Simulation summary

Formula, Symmetry, Case, Functional, Remark, Result, lab value
Ti₅Rh, #123, -, r2SCAN, -, average volume per atom 16.4 Å³ per atom, -
Cs2AgCl7, I4/mmm, "(010) surface, 15.1 Å film", mBEEF, doubtful: it includes the strain energy of another functional's geometry, surface formation energy 0.13 J m⁻², -
La₂AuAl₇, #115, -, MACE-MPA-0 (machine-learned potential), -, min. optical phonon freq. at Γ (imag. as negative) 30.33 1/cm, -
Dy (101̄1) on top of CaF₂ (111), -, -, r2SCAN+rVV10, -, minimum interfacial distance 2.30 Å; interface dipole 1.27 eV, -
Heusler TiNi2Ga, Fm-3m, -, r2SCAN, -, min. optical phonon freq. at Γ (imag. as negative) 119.1 1/cm, -
BiCoRuO6, P312, -, r2SCAN+U, -, one-dimensional rms displacement of Bi atoms at 298 K 0.074 Å; one-dimensional rms displacement of Co atoms at 298 K 0.059 Å; one-dimensional rms displacement of Ru atoms at 298 K 0.058 Å; one-dimensional rms displacement of O atoms at 298 K 0.082 Å, -
M'-type yttrium tantalate, -, -, PBEsol, -, average volume per atom 12.1 Å³ per atom, volume 12.22 Å³/atom (diffraction)
TiMo2TaSi4, Pmm2, -, HSE06, -, average DOS within approximately ±0.2 eV of the Fermi level 0.320 states/eV per atom, -
Ho₇PtI₁₂, #148, -, r2SCAN+rVV10, -, electron effective mass in the ab plane 1.0 m_e; electron effective mass along the c axis 0.82 m_e, -
D022 titanium trialuminide, #139, "Al hopping between interstitial positions, path: the easiest that leads in all three directions", r2SCAN on a learned potential's paths, -, 3D migration barrier 1.66 eV, -
CaAl₂Sb₂, #166, -, PBEsol, without LO-TO splitting, maximum zone-center phonon frequency (no LO-TO splitting) 396 1/cm, -
Cs₂Zn₃SiP₄, #21, -, r2SCAN + SOC, -, SOC-induced valence-band spin splitting 0.00 meV; spin-splitting parameter α of the valence band 0.06 eV Å; conduction band spin-splitting energy 0.00 meV, -
Cu2CdGeTeSe3, Cm, "Sb on Ge's site, in the growth that favours it most", r2SCAN+rVV10 with HSE06 band edges, -, E_form at the VBM (q = +1) 0.66 eV; E_form at the VBM (q = 0) 1.24 eV; E_form at the VBM (q = -1) 2.16 eV, -
La2Sc2Pt2O, I4/mmm, -, r2SCAN, -, unscreened plasma frequency 3.52 eV; RMS Fermi velocity 4.02 ×10⁵ m/s; ρλ 16.8 ×10⁻¹⁶ Ω m²; minimum plasma frequency 3.34 eV; maximum plasma frequency 3.61 eV; ρλ along the most favorable axis 16.6 ×10⁻¹⁶ Ω m², -
Sr2Cu2S3, C2/m, -, r2SCAN, -, electron density-of-states effective mass 0.81 m_e; conduction band effective density of states Nc at 300 K 1.8e+19 cm⁻³; E_CB2 − E_CB1 1.51 eV; effective hole mass 1.1 m_e; effective hole mass for density of states calculations 1.7 m_e; valence band effective density of states Nv at 300 K 5.5e+19 cm⁻³, -
LiRu₃O₈, #14, -, r2SCAN, -, avg. Bader vol. (Li) 3.0 Å³; avg. Bader vol. (Ru) 9.9 Å³; avg. Bader vol. (O) 11.7 Å³, -